DFT results

K$_{3}$Dy$_{2}$HoSe$_{6}$ (C2/m)
functional: r2SCAN+rVV10 shifted to the HSE06 gap
refractive index at 589 nm normal to the ab plane: 2.30
n (E ∥ a, λ = 589 nm): 2.47
n (E ∥ b, λ = 589 nm): 2.47

In(101) coating on RhSi(001)
functional: r2SCAN+rVV10
interfacial work of separation: 1.86 J/m2
work of adhesion (capped at twice the metal surface energy): 1.03 J/m2
θ$_{c}$: 0 deg
interlayer distance at the interface: 2.15 Å

WV2O6 (P42/mnm)
functional: DFT-PBEsol
electronic DOS in a window of about ±0.4 eV centered on the Fermi energy: 0.568 states/eV per atom
spin polarization P close to the Fermi level: 44.09 %
maximum spin magnetic moment on a single atom: 1.254 μB
expt.: ordered moment = 0.9 μB (for V, neutron powder diffraction)

CdScPuO6 (P-31c)
functional: r2SCAN shifted to the HSE06 gap
absorption threshold for vertical transitions at α = 1 μm⁻¹: 3.08 eV
computed absorption onset energy minus bandgap: 0.32 eV
absorption threshold for vertical transitions at α = 10 μm⁻¹: 3.25 eV
α at 589 nm (direct transitions only): 0.00 per μm
maximum theoretical PV efficiency for a 0.5-micrometer-thick absorber (direct absorption only): 4.0 %